Calculated properties

- (110)-oriented GdMn4Al8 surface in I4/mmm, outermost layer 2 Al, subsurface 2 Al and 2 Mn: DFT (r2SCAN) vacuum work function 4.1 eV
- WPt2Cu in P4/mmm, under biaxial strain of +1.5% in the (100) plane, other dimensions fixed: TM near-Fermi-level density of states (DOS, window half-width ≈ 0.2 eV) 0.475 states/eV per atom, average band velocity magnitude at E_F 5.421 10⁵ m/s, energy difference ΔE with respect to the unstrained lattice 10.28 meV/atom, avg. in-plane stress (+ = tension) 8.241 GPa
- Y2BiH3 in C2/m: r²SCAN shifted to the HSE06 gap real part of the refractive index for E ∥ b at 589 nm 3.08, RI at 589 nm (almost normal to the bc plane) 3.59, RI at 589 nm (3° from the c axis) 4.38
- Eu5Ru2O12 in C2/m, for T = 300 K: DFT (r2SCAN) 50% quantile of the κ_L-weighted phonon frequency distribution for a 100 nm grain size 77 cm-1, 90% quantile of the κ_L-weighted phonon frequency distribution for a 100 nm grain size 258 cm-1
- SrBe(CN2)2 in Pnma: HSE06, on the structure from r²SCAN+rVV10, of the electrons alone, at long wavelengths HSE06 birefringence 0.439, refractive index n (HSE06) 1.803
- Sb2S2Se in R-3m, at 3 GPa: HSE12 computed energy band gap 0.7 eV [observed: Sb2S2Se (alloy, Pnma): band gap 1.42 eV (film, optical transmission)]
- Sr5NbN5 in Pbcm: DFT (r2SCAN) avg. Bader vol. (Sr) 19.1 Å^3, avg. Bader vol. (Nb) 12.8 Å^3, avg. Bader vol. (N) 20.5 Å^3
- Ba5Pt2O9 in P321, Ba_Pt, Wyckoff 2d, x = 1/3, y = 2/3, z = 0.9: r²SCAN with HSE06 band edges no. of unpaired e⁻ (charge 0) 0.00, no. of unpaired e⁻ (charge -1) 1, no. of unpaired e⁻ (charge -2) 0.00